Computed values

P-3m1 SnS2 (0001) on top of R-3m RbLaO2 (0001)
functional: r2SCAN+rVV10 with HSE06 band edges
valence band lineup (SnS2 measured from RbLaO2): -1.29 eV
conduction band lineup (SnS2 measured from RbLaO2): -3.76 eV

monoclinic Sn16In31PdSe16 (space group #3)
functional: r2SCAN+rVV10
largest local moment: 0.21 Bohr magnetons
net magnetization: 0.00 T
modulus of the electron spin polarization P(EF): 0.00 %
energy advantage of parallel spin alignment over the best alternative arrangement: -18 meV per magnetic atom

tetragonal Bi2CdSr (space group #139)
functional: r2SCAN+rVV10
number of electrons in occupied 4d states per Cd atom: 10
centroid of the occupied Cd 4d PDOS (EF = 0): -9.47 eV
number of electrons in occupied 6s states per Bi atom: 1.9
centroid of the occupied Bi 6s PDOS (EF = 0): -10.88 eV
number of electrons in occupied 6p states per Bi atom: 4.1
centroid of the occupied Bi 6p PDOS (EF = 0): -2.30 eV

L21 SnNbCo2
functional: r2SCAN
mean Co Bader volume: 13.4 Å3
mean Nb Bader volume: 14.2 Å3
mean Sn Bader volume: 17.5 Å3

trigonal Sn2HfS6 (space group #162), (0001)-oriented surface
functional: r2SCAN
specific surface energy: 0.03 J m⁻²

orthorhombic HgS (space group #59)
functional: r2SCAN+rVV10
average volume per atom: 25.1 A^3/atom
expt.: HgS (F-43m): volume 25.05 Å³/atom (diffraction)

half-Heusler NiTbSb, hole-type charge carriers
functional: r2SCAN + SOC
remark: The undoped crystal's own electrons and holes change the coefficient by 10 μV/K or more up to 10¹⁹ per cm³ at 600 K and up to 10²⁰ at 900 K, and the second set's often at heavier doping and lower temperature too. Those values hang on the gap, and on giving electrons and holes the same relaxation time. In the DFT code and without spin-orbit coupling, HSE06 gives these bands a gap of 0.47 eV
thermopower at 600 K for a doping level of 1e+18 cm⁻³: 153 μV/K
thermopower at 600 K for a doping level of 1e+19 cm⁻³: 349 μV/K
thermopower at 600 K for a doping level of 1e+20 cm⁻³: 199 μV/K
thermopower at 600 K for a doping level of 1e+21 cm⁻³: 67 μV/K

cubic GaRuNiCr (space group #216)
functional: r2SCAN
magnetic moment on the chromium atom: 2.45 Bohr magnetons
magnetic moment on the nickel atom: 0.65 Bohr magnetons
magnetic moment on the ruthenium atom: -0.09 Bohr magnetons